DFT results

AlB2-type VB2 (P6/mmm)
functional: GGA-PBEsol
bulk modulus: 300 GPa
measured: bulk modulus = 262 GPa (high-pressure X-ray diffraction)

Mo, at 2.5 GPa
functional: r²SCAN
volume: 15 Å³/atom
measured: Mo (Im-3m) at ambient pressure: volume = 15.57 Å³/atom (diffraction)

NaCaGaAs<sub>2</sub> (Cmc2<sub>1</sub>)
functional: HSE06
energy of formation: -0.8 eV/atom

BaBC<sub>3</sub>N<sub>3</sub> (R-3c), gap: HSE06, wavelength: 589, thickness: 500
functional: r2SCAN with independent particles and HSE06's gap, at long wavelengths
long-wave refractive index by independent particles: 2.06
long-wave birefringence by independent particles: 0.406

ordered Ga<sub>0.25</sub>Al<sub>0.75</sub>Sb (P3m1)
functional: GGA-PBEsol
calculated band gap: 0.4 eV

MoN2 (P-6m2)
functional: r²SCAN
energy of formation: -0.4 eV/atom

Ba<sub>2</sub>LuGaO<sub>5</sub> (Cmcm)
functional: HSE06
calculated band gap: 4.6 eV

RbGaO<sub>2</sub> (P-62c)
functional: r²SCAN
volume: 21 Å³/atom

Ce2Ru5Si4 (Fmmm)
functional: r²SCAN
density: 7.91 g/cm³
energy above competing phases: 60 meV/atom
cohesive energy: 6.08 eV/atom
states at Fermi level: 0.72 per eV per atom

Ag2CdSiSe4 (I-4)
functional: GGA-PBEsol
calculated band gap: 0.6 eV

Sr<sub>2</sub>OsH<sub>6</sub> (Fm-3m)
functional: r2SCAN+D3
density: 5.69 g/cm³
energy above competing phases: -244 meV/atom

ThCr2Si2-type LuIr2Si2 (I4/mmm)
functional: r²SCAN
density: 12.78 g/cm³
energy above competing phases: -76 meV/atom
cohesive energy: 6.71 eV/atom
states at Fermi level: 0.33 per eV per atom

Pd<sub>2</sub>Ga (Pnma), wavelength: 633, thickness: 10
functional: r2SCAN, from the optical spectrum
plasma energy of the free electrons: 4.99 eV

Cs2CrO3 (Cmce)
functional: r2SCAN+U
largest atomic moment: 1.41 μB
magnetisation: 0.00 T
lead of parallel spins over the best other order: -45 meV per magnetic atom

LaCo<sub>4</sub>B (P6/mmm), double counting: fixed, kelvin: 600
functional: PBEsol+DMFT at 600 K with a fixed double counting
magnetic ions' share of the states at the poorer edge of the gap by DMFT, taken as 0 if there is no gap or a wide band sets it: 0.0 %

RbAl<sub>2</sub>F<sub>7</sub> (P2/m)
functional: PBE0
calculated band gap: 9.9 eV

Ti<sub>4</sub>C<sub>3</sub>N (R-3m), (11-20) surface plane, 7.6 Å film
functional: GGA-PBE
mean distance to the nearest neighbour: 2.077 Å
distance between the film's outermost nuclei: 6.141 Å
shortest distance between two atoms: 2.012 Å

AgErTe2 (P-421m)
functional: r2SCAN+rVV10
density: 7.68 g/cm³
energy above competing phases: 1 meV/atom
measured: density = 7.6 g/cm³ (tetragonal, AgGdTe2 type, single crystal, X-ray)

Ge<sub>2</sub>N<sub>2</sub>O (Cmc2<sub>1</sub>), -1.2% biaxial strain in the (100) plane
functional: MACE-MPA-0 (machine-learned potential)
volume: 14 Å³/atom
measured: unstrained Ge2N2O (Cmc21): volume = 13.68 Å³/atom (diffraction)

ordered ZnS<sub>0.5</sub>Se<sub>0.5</sub> (P3m1), -0.8% biaxial strain in the (0001) plane
functional: SevenNet-0 (machine-learned potential)
lowest optical phonon at the zone centre (negative if imaginary): 66.95 cm⁻¹

TiNiSi-type LaPtSn (Pnma)
functional: r2SCAN+rVV10
volume: 24 Å³/atom
measured: volume = 23.63 Å³/atom (diffraction)

Ba2FeReO6 (P63mc)
functional: a learned potential, which relaxed it where DFT didn't
volume, as a learned potential alone relaxes it: 13.43 Å³ per atom
formation energy, as a learned potential alone relaxes it: -2.399 eV per atom
energy above rivals, as a learned potential alone relaxes it: 36 meV per atom

K<sub>3</sub>NaPd<sub>2</sub>Te<sub>4</sub> (Pmm2)
functional: r²SCAN
net moment: 0.0 μB/atom

cubic BAs (F-43m), +2.25% biaxial strain in the (001) plane
functional: PBE+D3
energy relative to the unstrained cell: 12.45 meV/atom
mean in-plane stress, positive in tension: 6.263 GPa

AlB<sub>2</sub>N<sub>2</sub>P (P3m1), -1% biaxial strain in the (0001) plane
functional: r²SCAN
lattice constant a: 2.958 Å
lattice constant c: 7.442 Å
density: 3.169 g/cm³
mean distance to the nearest neighbour: 1.651 Å
shortest distance from Al to its first shell of neighbours: 1.839 Å
longest distance from Al to its first shell of neighbours: 1.839 Å

ordered In<sub>0.5</sub>Ga<sub>0.5</sub>N (P3m1), -3% biaxial strain in the (0001) plane, other dimensions held
functional: PET-MAD-S 1.6+D3(BJ) (machine-learned potential)
energy relative to the unstrained cell: 30.31 meV/atom
mean in-plane stress, positive in tension: -13.01 GPa

Si<sub>2</sub>O(PO<sub>4</sub>)<sub>2</sub> (P-1)
functional: r²SCAN
remark: without LO-TO splitting
top optical phonon: 1234 cm-1

LiScNiSn (F-43m)
functional: r2SCAN+rVV10
volume: 15 Å³/atom

Ca<sub>3</sub>Ni<sub>4</sub>Ga<sub>4</sub> (I-43m)
functional: r²SCAN
net moment: 0.0 μB/atom

CaCdSn<sub>2</sub>O<sub>6</sub> (R3)
functional: a calculation of effective masses (r2SCAN on HSE06's structure, without spin-orbit coupling)
hole mass in the lightest direction: 5.46 mₑ
hole mass in the heaviest direction: 6.78 mₑ
holes' distance to the next band at their edge: 0.35 eV
least vertical distance from the electrons' band to the next, near its edge, in r2SCAN: 4.25 eV
holes' least distance to the next band, among the states near their edge: 0.03 eV

SrRh2Cu3 (P6/mmm)
functional: GGA-PBEsol
net moment: 0.0 μB/atom

Cs<sub>2</sub>LiCoCl<sub>6</sub> (P-3m1)
functional: r2SCAN+rVV10
net moment: 0.0 μB/atom